Experimentally, unstrained Pt (Fm-3m) has a volume of 15.09 Å³/atom (diffraction). Within LDA, Pt (Fm-3m) (-0.8% uniaxial strain along [110]) is found to have an atomic volume of 15 Å³/atom. Within r²SCAN, monoclinic Cs2NiPO5H (P21, monoclinic) is found to have a formation energy from the elements of -1.9 eV/atom. Within a learned potential, quasi-harmonic to first order, on a structure that the potential relaxed and DFT didn't, rhombohedral CoNi3O4 (R-3m, rhombohedral) is found to have a thermal expansion coefficient along the c axis at room temperature from a machine-learned potential of 10.0 ×10⁻⁶ K⁻¹. Within PBEsol+DMFT at 600 K with a fixed double counting, cubic AlNi6MnH (F-43m, cubic) (double counting: fixed, kelvin: 600) is found to have a magnetic-ion character at the poorer band edge in DMFT, set to 0 if gapless or if a wide band determines the gap of 0.0 %.